Calculated properties

[PBEsol] (11-20)-oriented Zr2TaSiC4 surface in P3m1, slab thickness = 6.8 Å: surface electron affinity χ = 3.35 eV
[HSE06+D3] skutterudite CoP3: lattice constant a = 7.566 Å; vs measured: a = 7.707 Å